Simulation summary

Mg2SiO4 [P-3m1], +3% biaxial strain in the (0001) plane
functional: DFT-PBEsol
lowest optical phonon at the zone centre (negative if imaginary): 155.4 cm⁻¹
mean electronic relative permittivity: 2.881
long-wavelength refractive index (mean over directions): 1.697
birefringence (extraordinary less ordinary index): 0.014
measured: unstrained Mg2SiO4 (forsterite, Pnma): refractive index = 1.63 (at 589 nm, single listed value), size of the birefringence = 0.035 (at 589 nm)

Tl2S [P-3m1, no. 164], on the lattice of Tl2Se
functional: PET-OMat-S (machine-learned potential)
lowest optical phonon at the zone centre (negative if imaginary): 37.40 cm⁻¹

KScS2 [P-3m1, no. 164]
functional: DFT-r2SCAN
lowest optical phonon at the zone centre (negative if imaginary): 100.5 cm⁻¹
mean lattice thermal conductivity at 300 K: 6.032 W/(m K)
lattice thermal conductivity across the c axis at 300 K: 7.299 W/(m K)
lattice thermal conductivity along the c axis at 300 K: 3.498 W/(m K)
mean lattice thermal conductivity at 300 K with a single isotope of each element: 6.085 W/(m K)

BaSO4 [Cmcm, no. 63]
functional: DFT-PBEsol
lowest optical phonon at the zone centre (negative if imaginary): 31.56 cm⁻¹
mean electronic relative permittivity: 2.617
long-wavelength refractive index (mean over directions): 1.618
measured: BaSO4 (barite): refractive index = 1.637 (at 589 nm, one index of a birefringent crystal)

TiNbGe2Si2 [C2, no. 5]
functional: DFT-PBEsol
lowest optical phonon at the zone centre (negative if imaginary): 125.3 cm⁻¹
electron-phonon coupling constant λ: 0.206
electrons' mean free path at 300 K: 17.00 nm

Ta3In [P4/mmm], +1.2% biaxial strain in the (100) plane
functional: DFT-PBEsol
lowest optical phonon at the zone centre (negative if imaginary): 105.8 cm⁻¹

HgZn3Se2Te2 [R3m, no. 160], +2% uniaxial strain along [1-100]
functional: DFT-PBEsol
lowest optical phonon at the zone centre (negative if imaginary): 19.88 cm⁻¹

ceria (CeO2), +1.5% shear strain between [001] and [110]
functional: DFT-r2SCAN
lowest optical phonon at the zone centre (negative if imaginary): 264.1 cm⁻¹
mean electronic relative permittivity: 6.931
long-wavelength refractive index (mean over directions): 2.633
measured: unstrained CeO2 (Fm-3m): electronic permittivity = 5.31 (single crystal, transmissivity and reflectivity); unstrained CeO2 (fluorite, Fm-3m): refractive index = 2.2 (infrared)

RhPt3 [Pm-3m, no. 221], +2.4% biaxial strain in the (001) plane, other dimensions held
functional: PET-OMat-S (machine-learned potential)
lowest optical phonon at the zone centre (negative if imaginary): 101.1 cm⁻¹

CaMgTl2Cl6 [R-3, no. 148]
functional: DFT-PBEsol
lowest optical phonon at the zone centre (negative if imaginary): 25.08 cm⁻¹
mean electronic relative permittivity: 3.629
long-wavelength refractive index (mean over directions): 1.905
birefringence (extraordinary less ordinary index): -0.032

WRh2 [Immm, no. 71]
functional: DFT-PBEsol
lowest optical phonon at the zone centre (negative if imaginary): 120.0 cm⁻¹
electron-phonon coupling constant λ: 0.660
electrons' mean free path at 300 K: 4.538 nm

SnSTe [P3m1, no. 156]
functional: r²SCAN+D3(BJ)
lowest optical phonon at the zone centre (negative if imaginary): 23.32 cm⁻¹